Na3Li3H4At2 (space group C222) by PET-MAD-S 1.6 (machine-learned potential) => K_0 21 GPa
SrPd2Sb (space group R-3m) by r²SCAN => magnitude of e²qQ/h at the Pd site 156 MHz, highest-frequency Pd NQR line 46.7 MHz, zz component of the Sb electric-field-gradient tensor in its principal axis system -2.20 ×10²¹ V/m², η of the EFG at Sb 0.00, magnitude of e²qQ/h at the Sb site 28.9 MHz, highest-frequency Sb NQR line 8.66 MHz
HfCr2CP (space group Cmcm) by r²SCAN => density of states at the Fermi energy 0.42 per eV per atom
TaAu (space group Cmme), under an applied pressure of 10 GPa by PBEsol => density of states N(E) averaged over approximately E_F ± 0.2 eV 0.674 states/eV per atom, Fermi velocity averaged over the Fermi surface 4.984 10⁵ m/s
Au4InGa2 (space group R-3m) by r²SCAN => unscreened intraband plasma energy 7.31 eV, lowest of the three principal unscreened plasma energies 6.78 eV, plasmonic figure of merit −ε′/ε″ at 633 nm 1.4, solar absorptance at zero transmittance 17 %, T_vis of a 10 nm film 22 %, spectral extent of optical hyperbolicity 0.00 eV
Sr3RuSb3 (space group P3m1) by r²SCAN => highest magnetic moment on any atom 0.36 μB, volume magnetization μ_0M 0.01 T, modulus of the electron spin polarization P(E_F) 4 %, energy of the lowest non-ferromagnetic order relative to the ferromagnetic state 5 meV per magnetic atom
Ni3AgAs3 (space group R-3m) by r2SCAN+rVV10 => ΔE_f 0.0 eV per atom
B2 TiOs (space group Pm-3m) by LAK => mean atomic volume 15 Å^3/atom; vs experiment: volume = 14.61 Å³/atom (diffraction)